The first ionization energy of the lithium atom is 520 kJ/mol. The first ionization energy of astatine is 899 kJ/mol. What is the first ionization energy of niobium? It is 652 kJ/mol. The measured first ionization energy of lutetium is 524 kJ/mol. The element Es has a first ionization energy of 614 kJ/mol. For tungsten, the first ionization energy is 759 kJ/mol.